Simulation summary

β-lithium antimonide, at 1.5 GPa / DFT (PBEsol) / VRH Poisson's ratio 0.188 / polycrystalline P-wave velocity 4.735 km/s / isotropic aggregate V_S 2.934 km/s / θ_D from elastic constants 379.3 K
zinc blende cadmium sulfide (F-43m), -2.4% biaxial strain in the (001) plane / DFT (PBEsol) / VRH Poisson's ratio 0.382 / polycrystalline P-wave velocity 4.210 km/s / isotropic aggregate V_S 1.841 km/s / θ_D from elastic constants 213.2 K; vs lab value: unstrained CdS (P63mc): transverse speed of sound 1.79 km/s, Debye temperature 210 K (300 K); unstrained CdS (hexagonal, P63mc): Poisson's ratio 0.38 (293 K, polycrystal average from single-crystal data); unstrained CdS (wurtzite, P63mc): longitudinal speed of sound 4.24 km/s
zinc blende ZnSe (F-43m), at 3 GPa / DFT (PBE) / VRH Poisson's ratio 0.329 / polycrystalline P-wave velocity 4.487 km/s / isotropic aggregate V_S 2.267 km/s / θ_D from elastic constants 268.1 K; vs lab value: ZnSe (F-43m) at ambient pressure: Poisson's ratio 0.29, longitudinal speed of sound 4.37 km/s, transverse speed of sound 2.46 km/s; ZnSe (cubic, F-43m) at ambient pressure: Debye temperature 273 K (300 K)
rock salt sodium chloride (Fm-3m) / DFT (PBE) / VRH Poisson's ratio 0.250 / polycrystalline P-wave velocity 4.520 km/s / isotropic aggregate V_S 2.610 km/s / θ_D from elastic constants 302.6 K; vs lab value: Poisson's ratio 0.252 (rock salt, 297 K, Hill average from single-crystal constants, resonance), longitudinal speed of sound 4780 m/s, transverse speed of sound 2.607 km/s (295 K, Voigt-Reuss-Hill average of measured elastic constants), Debye temperature 281 K (298 K, calorimetric, room temperature fit)